{"formula": "Cu2MnHfS4", "sg": "I-42m", "xc": "HSE", "theoretical energy gap [eV]": 2.67}
{"formula": "SiSe2", "sg": "P-3m1", "lab value": "SiSe2 (phase not stated): band gap = 2.4 eV", "xc": "vdW-DF3-opt2", "theoretical energy gap [eV]": 0.33}
{"formula": "AgZn4", "sg": "Immm", "xc": "r²SCAN", "theoretical energy gap [eV]": 0.00}
{"formula": "Rb3HgCl5", "sg": "I4/mcm", "xc": "HSE", "theoretical energy gap [eV]": 3.91}
{"formula": "MnGaBrCl4", "sg": "C2/m", "xc": "HSE", "theoretical energy gap [eV]": 4.38}
{"formula": "Pd3PtS4", "sg": "P42/m", "xc": "HSE", "theoretical energy gap [eV]": 0.87}
{"formula": "BaCaF5", "sg": "Pmmm", "xc": "HSE", "theoretical energy gap [eV]": 0.00}
{"formula": "BaCrS2", "sg": "P4/nmm", "xc": "HSE", "theoretical energy gap [eV]": 1.14}
{"formula": "BaLaAgSeS2", "sg": "Cmcm", "xc": "HSE", "theoretical energy gap [eV]": 2.53}
{"formula": "Y4GeSiC", "sg": "Cmcm", "xc": "HSE", "theoretical energy gap [eV]": 0.00}
{"formula": "TiAuZn2", "sg": "Fm-3m", "xc": "SCAN+rVV10", "theoretical energy gap [eV]": 0.00}
{"formula": "CuRe2O8·4H2O", "sg": "P-1", "xc": "r²SCAN+rVV10", "theoretical energy gap [eV]": 1.79}
{"formula": "RuIr3O8", "sg": "Immm", "xc": "r²SCAN", "theoretical energy gap [eV]": 0.00}
{"formula": "Hf2ZrTiN2", "sg": "P2/m", "case": "(2,2) superlattice", "xc": "HSE", "theoretical energy gap [eV]": 0.00}
{"formula": "YNiGe2", "sg": "R-3m", "xc": "GGA-PBEsol", "theoretical energy gap [eV]": 0.00}
{"formula": "Tl6Ba6Hf4IrTa7O36", "sg": "P3m1", "xc": "r²SCAN", "theoretical energy gap [eV]": 1.80}
{"formula": "Nb5MoCo4", "sg": "P4/mmm", "case": "-1.5% equibiaxial strain in (001)", "xc": "r²SCAN+rVV10", "theoretical energy gap [eV]": 0.00}
{"formula": "Ca5Mg", "sg": "P-6m2", "xc": "HSEsol+SOC", "theoretical energy gap [eV]": 0.00}
{"formula": "Ga3VO6", "sg": "Pna21", "xc": "r²SCAN+U", "theoretical energy gap [eV]": 1.74}
{"formula": "LiZn2AlSe4", "sg": "I-4", "xc": "HSE", "theoretical energy gap [eV]": 3.06}
{"formula": "TiReSe4", "case": "two-dimensional structure", "xc": "LDA", "theoretical energy gap [eV]": 0.00}
{"formula": "Fe2AsTe3", "sg": "Pm", "xc": "HSE", "theoretical energy gap [eV]": 0.00}
{"formula": "SrBaAgBi", "sg": "F-43m", "xc": "vdW-DF3-opt1", "remark": "doubtful: the gap is so narrow that the bands may be crossed or inverted", "theoretical energy gap [eV]": 0.05}
{"formula": "MgGaPd2", "sg": "Fm-3m", "xc": "rVV10", "theoretical energy gap [eV]": 0.00}
{"formula": "LaNiBi", "sg": "F-43m", "case": "under +1.2% shear between [001] and [110]", "xc": "GGA-PBEsol", "theoretical energy gap [eV]": 0.38}
{"formula": "Rb2CaVCl6", "sg": "Fm-3m", "xc": "HSE", "theoretical energy gap [eV]": 4.27}
{"formula": "Ca2RuPtO6", "sg": "C2/m", "xc": "r²SCAN", "theoretical energy gap [eV]": 0.00}
{"formula": "Y3SeO7", "sg": "C2221", "xc": "HSE", "theoretical energy gap [eV]": 0.00}
{"formula": "Sb2Se2S", "sg": "Pnma", "lab value": "Sb2Se2S (alloy, Pnma): band gap = 1.25 eV (nanostructure, optical absorption)", "xc": "HSE", "theoretical energy gap [eV]": 1.58}
{"formula": "Au5Zn", "sg": "P-62m", "xc": "HSE", "theoretical energy gap [eV]": 0.00}
{"formula": "Rb3Pr3ZrS8", "sg": "R-3m", "xc": "HSE", "remark": "4f levels left out", "theoretical energy gap [eV]": 2.71}
{"formula": "NaCa4F10", "sg": "C2/m", "xc": "HSE", "theoretical energy gap [eV]": 2.81}